Computed values

| formula | symmetry | case | functional | remark | result | lab value |
|---|---|---|---|---|---|---|
| Ac3O4(N3) | Cmmm | - | r2SCANh | - | net spin moment 0.00 Bohr magnetons per atom | - |
| dolomite CaMgC2O6 | R-3 | - | PBEsol | without LO-TO splitting | highest Γ-point phonon frequency 1442 cm^-1 | highest zone-centre phonon 1441 cm⁻¹ (295 K, Raman) |
| EuPO2N | Cmc21 | - | r2SCAN+rVV10 | - | formation energy -2.39 eV/atom | - |
| tetragonal Ca1 Ni1 P2 Zn1 | I-4m2 | - | rVV10 | - | density of states within about 0.4 eV of the Fermi energy 0.421 states/eV per atom | - |
| La2NiAlO6 | C2/m | double counting: following, kelvin: 600 | PBEsol+DMFT at 600 K, paramagnetic | - | paramagnetic bandgap Eg calculated with DMFT 0.0 eV; max. long-lived local moment mz (DMFT, PM phase) 1.0 μB; max. local √⟨m_z²⟩ (DMFT) 1.34 μB | - |
| PbSe | Cmcm | sheet, 4 layers | rev-vdW-DF2 | - | energy of cleavage 0.44 J m-2 | - |
| triclinic F5 Li2 Mn1 | P-1 | - | r2SCAN+rVV10 | - | volume per atom 10.0 Å3/atom | F5 Li2 Mn1 (C2/c): volume 10.62 Å³/atom (diffraction) |
| hexagonal silver aluminium oxide | P6_3/mmc | - | TASK | - | computed band gap 2.45 eV | AgAlO2 (Pna21): band gap 2.83 eV |
| hexagonal Be1 K1 P1 | P6_3/mmc | - | HSE06 | - | formation energy -0.50 eV/atom | - |
| orthorhombic Al2 Pt1 Y1 | Cmcm | - | r2SCAN | - | formation energy -1.08 eV/atom | - |
| HgIn2Se2 | P-6m2 | - | r2SCAN+rVV10 with independent particles and HSE06's gap, where absorption reaches 1 per μm | - | E(α = 1 μm⁻¹) 1.36 eV | - |
| TlO | R-3m | - | r2SCAN | - | ρ_calc 11.01 g/cm³; decomposition energy ΔEd (compound minus competing phases) 39 meV atom⁻¹; cohesive energy (E_coh) 3.17 eV/atom | - |